Simulation summary

Q: What does r2SCAN meta-GGA give for KNaPtP2 in Cmcm?
A: The theoretical band gap is 0.43 eV.

Q: What does B3PW91 give for ordered Cd$_{0.75}$Zn$_{0.25}$O in #65?
A: The theoretical band gap is 1.22 eV.
In experiments on Cd0.75Zn0.25O (alloy, Fm-3m), the optical gap is 2.8 eV.

Q: What does r2SCAN meta-GGA give for BaGeSi in P3m1?
A: The theoretical band gap is 0.52 eV.

Q: What does vdW-DF give for SrZn$_{2}$Al$_{5}$ in #71?
A: The theoretical band gap is 0.00 eV.